Simulation summary

WPd5Cu4 (space group P4/mmm) was studied in DFT (r2SCAN), where its plasma frequency equals 5.32 eV, its rms Fermi velocity equals 5.48 ×10⁵ m/s, its resistivity times mean free path equals 10.5 ×10⁻¹⁶ Ω m², its lowest plasma frequency equals 4.28 eV, its highest plasma frequency equals 5.78 eV and its resistivity times mean free path along best axis equals 8.73 ×10⁻¹⁶ Ω m².
Within r2SCAN+U, CrO24P6Sb2Ti3 (space group #1) is found to have a bulk modulus of 48 GPa.
Within HISS, the calcium magnesium vanadium oxide Ca2MgVO4 (space group #65) (remark: not the ground state; doubtful) is found to have a hole mass (harmonic mean over directions) of 5.067 m_e.
the strontium magnesium fluoride Sr2Mg3F10 (space group #12) was studied in DFT (r2SCAN), where its electron effective mass equals 0.52 m_e.
MnCdSe2 (space group P-3m1) (3 + 3 superlattice) was studied in PBEsol+DMFT (remark: not the ground state), where its largest lasting moment of a d shell in the paramagnet equals 4.725 μB and its largest instantaneous moment of a d shell equals 4.754 μB.
the silver indium hafnium telluride AgInHfTe3 (space group #63) was studied in r2SCAN+rVV10, where its energy above hull equals 111 meV/atom, its cohesive energy equals 3.86 eV/atom, its density equals 7.70 g/cm³ and its formation energy with spin-orbit coupling equals -0.517 eV/atom.
Within DFT-PBE, geikielite (MgTiO3) (space group R-3) is found to have a bulk modulus of 160 GPa. Experiment gives it a bulk modulus of 161 GPa (single crystal, high-pressure single-crystal X-ray diffraction).
the barium scandium indium selenide Ba2ScInSe5 (space group #36) was studied in r2SCAN+rVV10, where its electron mass (along a) equals 0.24 m_e, its electron mass (along c) equals 0.42 m_e and its electron mass (along b) equals 1.7 m_e.